At the PBEsol+U level, Ir(SO4)2 (space group C2/m, no. 12) (remark: has imaginary modes; without LO-TO splitting) shows a top optical phonon of 1340 cm⁻¹. At the revTPSS level, ZrSiS (space group P4/nmm) (remark: without LO-TO splitting) shows a top optical phonon of 355 cm⁻¹. When ZrSiS (P4/nmm) is measured, the highest zone-centre phonon is 347 cm⁻¹ (tetragonal PbFCl-type, single crystal, 300 K, Raman spectroscopy). According to DFT (r2SCAN), Ni2MnGa (space group I4/mmm, no. 139) (remark: without LO-TO splitting) has a top optical phonon of 269 cm⁻¹. At the DFT (r2SCAN) level, AgGaAl4S8 (space group P-42m, no. 111) (remark: without LO-TO splitting) shows a top optical phonon of 516 cm⁻¹. At the rev-vdW-DF2 level, AlPSiS (space group P3m1) (remark: without LO-TO splitting) shows a top optical phonon of 518 cm⁻¹. According to DFT (r2SCAN), MgZn6Se6Te (space group R3m) (remark: without LO-TO splitting) has a top optical phonon of 347 cm⁻¹. According to r2SCAN+rVV10, TlSe-type thallium indium ditelluride (remark: without LO-TO splitting) has a top optical phonon of 189 cm⁻¹. At the SevenNet-l3i5 (machine-learned potential) level, ZrTi2C (space group Cmmm, no. 65) (remark: without LO-TO splitting) shows a top optical phonon of 678 cm⁻¹. At the r2SCAN+rVV10 level, In5As3Se3 (space group Pmm2, no. 25) (remark: without LO-TO splitting) shows a top optical phonon of 242 cm⁻¹. At the r2SCAN+U level, AgCoF5 (space group C2/m) (remark: has imaginary modes; without LO-TO splitting) shows a top optical phonon of 553 cm⁻¹. At the MACE-MPA-0 (machine-learned potential) level, Ba2Tl2O5 (space group Ima2, no. 46) (remark: without LO-TO splitting) shows a top optical phonon of 494 cm⁻¹. According to PET-OMat-S (machine-learned potential), SrPtH4 (space group Immm, no. 71) (remark: without LO-TO splitting) has a top optical phonon of 2075 cm⁻¹.